Calculated properties

r²SCAN with HSE06 band edges predicts that a Li_i center in cubic Na2PtH6 (#225) (in equilibrium with the competing phases the host would decompose into) has a formation energy in the +1 charge state with the Fermi level at the valence band maximum of -3.22 eV and a formation energy in the 0 charge state with the Fermi level at the valence band maximum of 1.17 eV.
DFT (r2SCAN) predicts that cubic ScPd2Pb (#225) has a real part of the dielectric function at 633 nm of -4.6 and an imaginary part of the dielectric function at 633 nm of 10.
hybrid DFT (HSE06) predicts that a Pt_La center in tetragonal BaLa2PtO5 (#127) has a (2-/3-) level relative to the valence band maximum of 2.07 eV and a (2-/3-) level's depth below the conduction band minimum of 1.60 eV.
DFT (r2SCAN) gives tetragonal Sr2Ni3AgSb4 (#115) an electron occupation of the 5p subshell per antimony atom of 4.0 and an EF-referenced center of mass of the occupied Sb 5p partial DOS of -3.29 eV.
vdW-DF-cx predicts that RbPSe6 (Pca21) has a calculated direct band gap of 1.68 eV.
hybrid DFT (HSE06) gives monoclinic V2Sb(PO4)3 (#15) a magnitude of the largest V magnetic moment within atomic spheres of 1.51 μB.
BEEF-vdW predicts that rhombohedral TlAsF6 (#148) ((11-20) biaxial strain, ε = -1.5%) has a cell volume per atom of 17 Å³ per atom.
DFT (r2SCAN) predicts that Ba2V3O9 (P21) (+0.75% uniaxial strain along [001]) has a unit-cell parameter a of 8.367 angstrom, a unit-cell edge length b of 5.864 angstrom, a c of 9.423 angstrom, a ρ_calc of 4.521 g/cm³, a mean NN distance of 1.836 angstrom and a minimum distance from V to its nearest neighbors of 1.650 angstrom. Experimentally, Ba2V3O9 (P21) has a = 8.117, b = 5.97, c = 9.29 Å (single crystal, single-crystal diffraction, on the paper's own axes).
hybrid DFT (HSE06) gives monoclinic K2Zn3O4 (#15) a calculated direct band gap of 3.12 eV and a calculated Eg (with SOC) of 3.11 eV.
r²SCAN with HSE06 band edges gives largely disordered HfPt on amorphous HfSiO4 with 4.5 O/nm² between them (remark: a learned potential made the glass; doubtful) a hole injection barrier of 4.655 eV.
r²SCAN+rVV10 gives rhombohedral Ga7Se10 (#155) an average net Bader charge per Ga atom of 1.02 e and an average net Bader charge per Se atom of -0.71 e.
r²SCAN with spin–orbit coupling predicts that holes in Y2WO6 (P2/c) (remark: The holes are so heavy that they may hop rather than move in bands, which the calculation assumes) has a (S²σ/τ)_max at T = 600 K of 12 ×10¹⁰ W/(m K² s) and a (S²σ/τ)_max at T = 900 K of 12 ×10¹⁰ W/(m K² s).
r²SCAN with HSE06 band edges gives V3Si deposited on a-ZrO2 (remark: a learned potential made the glass; doubtful) a hole injection barrier of 3.936 eV.
DFT (r2SCAN) gives Rh3IrB3 (R-3) a CIELAB lightness L* of 74, a CIELAB a* of 0.00, a b* value of 0.00 and a CIELAB chroma C* of 0.00.
DFT (LDA) predicts that tetragonal Sn2SSe (#141) (under 2 GPa pressure) has a cell volume per atom of 24 Å³ per atom.
r²SCAN+rVV10 predicts that trigonal Mn2Ga2S5(0001) (#164) (outermost layer S, subsurface Ga) has a surface energy σ of 0.1 J/m^2.